{"compound": "Nb2O3", "space_group": "C2/c", "method": "r2SCAN", "average volume per atom [Å^3/atom]": 11.6}
{"compound": "Ca2Au3Ga4Sn", "space_group": "P-4m2", "method": "r2SCAN", "average volume per atom [Å^3/atom]": 20.9}
{"compound": "TiNiPt3", "space_group": "C2/m", "method": "r2SCAN", "average volume per atom [Å^3/atom]": 14.3}
{"compound": "Pt₂TiSe₆", "space_group": "C2/m", "method": "r2SCAN+D3(BJ)", "average volume per atom [Å^3/atom]": 22.2}
{"compound": "VNi", "space_group": "P21/m", "method": "HSE12s", "average volume per atom [Å^3/atom]": 11.4}
{"compound": "InNi₂Sb", "space_group": "P6̄m2", "method": "LDA", "average volume per atom [Å^3/atom]": 16.4}
{"compound": "Na5HF4", "space_group": "R-3m", "method": "r2SCAN", "average volume per atom [Å^3/atom]": 12.4}
{"compound": "Pt₄RhCuTi₆", "space_group": "Pmmm", "method": "r2SCAN", "average volume per atom [Å^3/atom]": 15.0}
{"compound": "B2 AlNi", "method": "B3LYP", "average volume per atom [Å^3/atom]": 12.1, "experiment": "volume = 11.96 Å³/atom (diffraction)"}
{"compound": "CaNi5Si2", "space_group": "I4/mmm", "method": "r2SCAN", "average volume per atom [Å^3/atom]": 12.4}
{"compound": "S₀.₀₆₇Te₀.₉₃₃", "space_group": "P3₁21", "system": "random solid solution", "method": "r2SCAN+rVV10", "average volume per atom [Å^3/atom]": 33.5}
{"compound": "WP₄", "space_group": "C2/c", "method": "r2SCAN", "average volume per atom [Å^3/atom]": 16.3}